Calculated properties

Crystal	Symmetry	Case	experiment	Functional	Remark	Result
Ti2VCN2	I4/mmm	-	-	r2SCAN meta-GGA	-	bulk modulus 296 GPa
rhombohedral barium monoferrite	R3	-	BaFe2O4 (hexagonal, P63/mmc): density = 4.78 g/cm³ (298 K, X-ray)	r2SCAN+U	-	density 4.19 g/cm³
trigonal HfBrCl	P$\bar{3}$m1	-	-	HSE06+D3	-	net magnetic moment 0.00 μB per atom
2H-stannic sulfide	-	-	-	PBEsol on HSE06 bands + SOC	-	hole mobility at 300 K (in the basal plane) 5.672 cm²/(V s); hole mobility at 300 K (along c) 36.02 cm²/(V s); hole mobility at 300 K (in the strained plane, on average) 5.672 cm²/(V s); hole mobility at 300 K (normal to the strained plane) 36.02 cm²/(V s)
orthorhombic Al$_{2}$CuKSe$_{4}$	Ama2	-	-	HSE06 hybrid DFT	-	calculated least direct gap 2.73 eV
rhombohedral Mg$_{3}$LaAs$_{3}$	R3m	-	-	r2SCAN+rVV10	-	formation energy -1.06 eV per atom
B2 RuTi	Pm$\bar{3}$m	-	-	AM05	-	elastic Debye temperature 505.9 K
orthorhombic calcium diazide	Fddd	-	-	r2SCAN+rVV10	without LO-TO splitting	highest zone-center phonon frequency 2191 cm⁻¹
NaInO2	R-3m	-	-	GGA-PBEsol	without LO-TO splitting	highest zone-center phonon frequency 474 cm⁻¹
Cs2PtI6	Fm-3m	-	-	GGA-PBEsol	-	lowest optical phonon at the zone centre (negative if imaginary) 23.70 cm⁻¹
hexagonal magnesium diboride	-	-1% [11$\bar{2}$0] uniaxial strain	unstrained MgB2 (P6/mmm): volume = 9.68 Å³/atom (diffraction)	PET-OMat-S (machine-learned potential)	-	volume 9.5 Å³ per atom
rhombohedral AgLiGe$_{2}$Cl$_{6}$	R3	-	-	r2SCAN meta-GGA	-	formation energy -1.06 eV per atom
trigonal Al$_{16}$Ti$_{28}$N$_{17}$	P3m1	-	-	r2SCAN meta-GGA	-	calculated band gap 0.00 eV
H|Si4|CN at +1.5% strain with 8×10¹² electrons per cm²	-	-	-	LDA (rigid bands)	-	Stark shift of the gap -45 meV; gate voltage 1.02 V; capacitance-equivalent thickness 1.81 nm
RuCoAl2	P4/mmm	-	-	PET-OMAD-S (machine-learned potential)	-	bulk modulus 191 GPa
Co2Si-type distrontium germanide	-	-	-	HSE06 hybrid DFT	-	calculated least direct gap 0.79 eV
cubic FeBaO$_{3}$	-	-	-	DFT-LDA	-	density of states within about 0.2 eV of the Fermi level 0.229 states/eV per atom; spin polarisation near the Fermi level -24.87 %; largest spin moment on one atom 2.600 μB
Li2Ca2MgTl5	P4/mbm	-	-	r2SCAN meta-GGA	-	formation energy -0.28 eV per atom
Ge2PoO6	P-31m	-	-	r2SCAN with spin-orbit coupling	-	spin splitting at the valence edge in r2SCAN 0.000 meV; Rashba coefficient of the valence edge in r2SCAN 0.00 eV Å; spin splitting at the conduction edge in r2SCAN 0.000 meV; Rashba coefficient of the conduction edge in r2SCAN 0.00 eV Å; valley splitting of the valence edge in r2SCAN 0.000 meV
hexagonal MoMgN$_{2}$	P6$_{3}$/mmc	P = 16 GPa	-	GW (G0W0 from PBE)	-	calculated band gap 1.43 eV
trigonal Mg$_{6}$Ca$_{2}$SrN$_{6}$	P$\bar{3}$1m	-	-	r2SCAN meta-GGA	-	volume 13.5 Å³ per atom
GeI3F	R3m	-	-	r2SCAN+rVV10	-	formation energy -0.84 eV per atom
tetragonal MoRuTi$_{2}$	P4/mmm	-	-	TPSS	-	density of states within about 0.2 eV of the Fermi level 0.742 states/eV per atom; mean Fermi velocity 5.204 10⁵ m/s
orthorhombic Ni$_{2}$K$_{3}$F$_{8}$	Amm2	-	-	r2SCAN+U	the magnetic order is undecided	net magnetic moment 0.00 μB per atom